First-principles data

| compound | symmetry | theory | volume [Å³/atom] | expt. |
|---|---|---|---|---|
| orthorhombic silver niobium oxide | Pbcm, No. 57 | r2SCAN meta-GGA | 12.2 | volume 12.15 Å³/atom (292 K, diffraction) |